{"formula": "AlNbHf2", "sg": "P4/mmm", "xc": "PBEsol+DMFT", "γ [mJ/(mol K²)]": 15.096}
{"formula": "Nb4TiTaGe4", "sg": "P4/m", "case": "+2.25% equibiaxial strain in (110), other strain components zero", "xc": "PBEsol+DMFT", "γ [mJ/(mol K²)]": 15.80}
{"formula": "LaPdGe2Sn", "sg": "I4mm", "xc": "PBEsol+DMFT", "γ [mJ/(mol K²)]": 3.040}
{"formula": "RuCo", "sg": "P-3m1", "xc": "PBEsol+DMFT", "γ [mJ/(mol K²)]": 29.92}
{"formula": "CrB-type niobium monoboride (NbB)", "xc": "PBEsol+DMFT", "γ [mJ/(mol K²)]": 1.302, "experimental value": "Sommerfeld coefficient 1.39 mJ/(mol K²) (traces of Nb3B2)"}
{"formula": "CoIr2Mo", "sg": "I4/mmm", "xc": "PBEsol+DMFT", "γ [mJ/(mol K²)]": 17.876}
{"formula": "L12 Rh3V", "xc": "PBEsol+DMFT", "γ [mJ/(mol K²)]": 6.468}
{"formula": "AlIrMo", "sg": "Imma", "xc": "PBEsol+DMFT", "γ [mJ/(mol K²)]": 5.091}
{"formula": "PtCo2", "sg": "P-3m1", "xc": "PBEsol+DMFT", "γ [mJ/(mol K²)]": 53.91}
{"formula": "Ni2Al3", "sg": "P63/mmc", "xc": "PBEsol+DMFT", "γ [mJ/(mol K²)]": 5.500}
{"formula": "Ni2PtAl5", "sg": "I4/mmm", "xc": "PBEsol+DMFT", "γ [mJ/(mol K²)]": 4.920}
{"formula": "Pt2Ni2Ti", "sg": "P2/c", "case": "2/2 superlattice", "xc": "PBEsol+DMFT", "γ [mJ/(mol K²)]": 31.330}
{"formula": "FeNb3", "sg": "Fm-3m", "xc": "PBEsol+DMFT", "γ [mJ/(mol K²)]": 8.396}
{"formula": "SrNi2Si2", "sg": "I4/mmm", "xc": "PBEsol+DMFT", "γ [mJ/(mol K²)]": 7.615}
{"formula": "Hf3NbCN2", "sg": "Imm2", "case": "+0.5% uniaxial strain along [001]", "xc": "PBEsol+DMFT", "γ [mJ/(mol K²)]": 6.650}
{"formula": "PdAu3", "sg": "I4/mmm", "case": "same cell size and shape as Au3Cu", "xc": "PBEsol+DMFT", "γ [mJ/(mol K²)]": 2.572}
{"formula": "Ta2Pd", "sg": "P4/nmm", "case": "+2.25% shear strain between [001] and [100]", "xc": "PBEsol+DMFT", "γ [mJ/(mol K²)]": 5.577}
{"formula": "GaMo3C2", "sg": "P63/mmc", "case": "same cell size and shape as Cr3GaC2", "xc": "PBEsol+DMFT", "γ [mJ/(mol K²)]": 8.370}
{"formula": "VNbCN", "sg": "R-3m", "xc": "PBEsol+DMFT", "γ [mJ/(mol K²)]": 5.020}
{"formula": "niobium(IV) telluride (NbTe2)", "sg": "P-6m2", "case": "2D sheet, 2 layers thick", "xc": "PBEsol+DMFT", "γ [mJ/(mol K²)]": 9.417}
{"formula": "NbTiGe", "sg": "I4/mmm", "xc": "PBEsol+DMFT", "γ [mJ/(mol K²)]": 4.647}
{"formula": "MoNb4Ta4", "sg": "I4/mmm", "xc": "PBEsol+DMFT", "γ [mJ/(mol K²)]": 25.866}
{"formula": "BiRhBaO6", "sg": "P-31m", "xc": "PBEsol+DMFT", "γ [mJ/(mol K²)]": 4.644}
{"formula": "Ni3InSnS2", "sg": "R-3m", "case": "-1.5% biaxial strain in the (0001) plane", "xc": "PBEsol+DMFT", "γ [mJ/(mol K²)]": 7.126}
{"formula": "Ni7W", "sg": "P-6m2", "case": "uniaxial [1-100] strain of +3%", "xc": "PBEsol+DMFT", "γ [mJ/(mol K²)]": 22.192}
{"formula": "Ga5Co4Fe", "sg": "P4/mmm", "xc": "PBEsol+DMFT", "γ [mJ/(mol K²)]": 37.95}
{"formula": "Ir8Fe3", "sg": "C2/m", "case": "+1.12% shear deformation between [001] and [010]", "xc": "PBEsol+DMFT", "γ [mJ/(mol K²)]": 54.76}
{"formula": "TiHfO", "sg": "P3m1", "case": "same cell size and shape as HfZrO", "xc": "PBEsol+DMFT", "γ [mJ/(mol K²)]": 2.805}
{"formula": "ordered MgHf0.5Zr0.5RhGa", "sg": "P-4m2", "case": "ordered P-4m2 structure with 100% unlike-atom pairs", "xc": "PBEsol+DMFT", "γ [mJ/(mol K²)]": 5.580}
{"formula": "hexagonal FeGe", "sg": "P6/mmm", "case": "-1.5% biaxial strain in the (10-10) plane", "xc": "PBEsol+DMFT", "γ [mJ/(mol K²)]": 40.64, "experimental value": "FeGe (P213): Sommerfeld coefficient 10.6 mJ/(mol K²) (at low temperatures, from the heat capacity, on single crystals)"}
{"formula": "Mo2Hf2C3N", "sg": "Pmmm", "xc": "PBEsol+DMFT", "γ [mJ/(mol K²)]": 5.752}
{"formula": "1T-NbSe2", "sg": "P-3m1", "case": "-0.75% uniaxial strain along [1-100]", "xc": "PBEsol+DMFT", "γ [mJ/(mol K²)]": 4.968, "experimental value": "unstrained NbSe2 (P63/mmc): Sommerfeld coefficient 20.49 mJ/(mol K²)"}